Calculated properties

r2SCAN+rVV10 gives W(110) in contact with LiTaO3(11−20) (remark: this method failed a lab check: a work of adhesion's change between two substrates) a contact angle of 117 degrees. GGA-PBEsol gives Ga1 Si1 Zr6 (space group Pm-3) a bulk modulus of 114 GPa. r2SCAN meta-GGA gives In1 Sc2 Zn16 (space group R3m) a unscreened plasma energy of free electrons of 4.31 eV, a least unscreened plasma energy over polarisations of 4.16 eV, a lowest plasmon of 12.63 eV, a sunlight absorbed by an opaque piece of 36 %, a daylight through a 10 nm film of 12 % and a width of hyperbolic range of 0.00 eV. r2SCAN meta-GGA predicts that alpha-LiAlO2 (space group R-3m) has a volume of 8 Å³/atom. Measurements on LiAlO2 (P41212) find a volume of 10.43 Å³/atom (345 K, diffraction). N12 gives B1 Co6 Zr2 (space group Fm-3m) a net magnetic moment of 0.3 μB/atom. r2SCAN meta-GGA predicts that V2Ni9Sn (space group P4/mmm) has an interband ε2 (0.5 eV) of 52, an interband ε2 (0.75 eV) of 54, an interband ε2 (1 eV) of 58, an interband ε2 (1.25 eV) of 56, an interband ε2 (1.5 eV) of 57 and an interband ε2 (2 eV) of 36. r2SCAN+rVV10 predicts that La6 Se5 (space group C2/m) has a shear modulus of 31.0 GPa, a Young's modulus of 80.0 GPa, a Poisson ratio of 0.29, a density of 6.14 g/cm³, a hydrostatic bulk modulus of 64.0 GPa and a universal anisotropy index of 1.8. HSE06 hybrid DFT predicts that Rb2AsF5 (space group Cmcm) has a computed band gap of 6.6 eV. HSE06 + SOC gives hole-type charge carriers in Cd1 Hg2 Se2 Te1 (space group Cmc21) a highest power factor over relaxation time (300 K) of 4.7 ×10¹⁰ W/(m K² s), a highest power factor over relaxation time (600 K) of 13 ×10¹⁰ W/(m K² s) and a highest power factor over relaxation time (900 K) of 24 ×10¹⁰ W/(m K² s). r2SCAN meta-GGA gives Ta2MnFeIr2Zn2 (space group P-4m2) a field gradient Vzz (Ta) of -4.40 ×10²¹ V/m², a field gradient's asymmetry (Ta) of 0.68, a quadrupole coupling size (Ta) of 337 MHz, a highest NQR line (Ta) of 68.7 MHz, a field gradient Vzz (Mn) of 1.14 ×10²¹ V/m² and a field gradient's asymmetry (Mn) of 0.00. r2SCAN meta-GGA gives Ba4 Ga12 Ge4 P6 Zn1 (space group I-43m) a density of 5.41 g/cm³, an energy above competing phases of 28 meV/atom and a cohesive energy of 3.50 eV/atom. r2SCAN meta-GGA predicts that Fe1 Se1 Y3 (space group P21/m) has a slowest magnon speed of 2.2 km/s. EV93 predicts that Ba3 Ge1 Se5 (space group I4/mcm) has a computed smallest direct gap of 1.304 eV. r2SCAN+rVV10 gives amorphous Al67Si18Bi15 oxide (remark: a learned potential made the glass; this method failed its lab check; its conductivities tend to be low) a Allen-Feldman thermal conductivity at 300 K of 0.993 W/(m K) and a thermal diffusivity at 300 K of 0.444 mm²/s. r2SCAN meta-GGA predicts that As3 C3 Nb4 Ta2 (space group C2/c) has a formation energy of -0.7 eV/atom. HISS predicts that O3 W1 (space group P-421m) has a lowest optical phonon at the zone centre (negative if imaginary) of 24.09 cm⁻¹. r2SCAN meta-GGA gives Fe3 Rh4 Zn1 (space group R-3m) a volume of 13 Å³/atom. r2SCAN+rVV10 with HSE06 band edges gives I4/mmm Ba4Sb2O(001) on F-43m GaSb(100) a valence offset (film less substrate) of -0.69 eV and a conduction offset (film less substrate) of -0.35 eV. optB88-vdW predicts that N3 Ti1 W2 (space group R32) has a density of states within about 0.4 eV of the Fermi level of 0.335 states/eV per atom. r2SCAN meta-GGA gives Ca1 Cu1 Ru1 Si2 (space group I-4m2) a volume of 16 Å³/atom. r2SCAN meta-GGA predicts that Ca3 N2 Sn2 (space group I4/mmm) has a unscreened plasma energy of free electrons of 4.14 eV, a least unscreened plasma energy over polarisations of 1.75 eV, a lowest plasmon of 12.96 eV, a sunlight absorbed by an opaque piece of 49 %, a daylight through a 10 nm film of 57 % and a width of hyperbolic range of 0.91 eV. r2SCAN+rVV10 gives FrRb4I5 (space group R-3m) an energy above hull of 13 meV/atom, a density of 3.93 g/cm³ and a formation energy with spin-orbit coupling of -1.691 eV/atom. r2SCAN+rVV10 predicts that O4 Pt1 S1 (space group Cc) has an electron mass (along b) of 0.91 m_e and an electron mass (along a) of 0.91 m_e. r2SCAN meta-GGA predicts that Ge2 Sb1 Sr5 (space group I4/mcm) has a mean Bader charge (Sr) of 1.27 e, a mean Bader charge (Ge) of -1.92 e and a mean Bader charge (Sb) of -2.19 e. optPBE-vdW predicts that Hf1 Ni1 Ti1 (space group Fmmm) (remark: doubtful: it includes the strain energy of another functional's geometry) has a formation energy of -0.3 eV/atom. r2SCAN+rVV10 shifted to the HSE06 gap predicts that Ag1 Cl6 Cs1 Pd1 (space group P312) has a refractive index at 589 nm (across c) of 0.79 and a refractive index at 589 nm (along c) of 1.85. r2SCAN meta-GGA predicts that zinc-blende AlP (space group F-43m) has a computed least direct gap of 3.91 eV. Experimentally, it has a smallest direct gap of 3.62 eV. r2SCAN with HSE06 band edges gives an oxygen atom occupying a fluorine lattice site in L-Mg2NF (remark: further charges may be stable) a unpaired electrons (charge 0) of 1 and a unpaired electrons (charge -1) of 0.00. Stillinger-Weber (force field) predicts that Hg2Zn2SeTe3 (space group P-4m2) (remark: without LO-TO splitting) has a highest zone-center phonon frequency of 299 cm-1. PBEsol+DMFT gives Co1 Mn2 Mo1 (space group Fm-3m) a largest lasting moment of a d shell in the paramagnet of 1.657 μB and a largest instantaneous moment of a d shell of 2.509 μB. r2SCAN meta-GGA gives Ge1 Ra2 (space group Fm-3m) a bulk modulus of 20 GPa. MS-PBEl gives Al3 Ga1 La2 Pd4 (space group P-4m2) (-2.4% axial strain in the [001] direction) a computed band gap of 0.0 eV.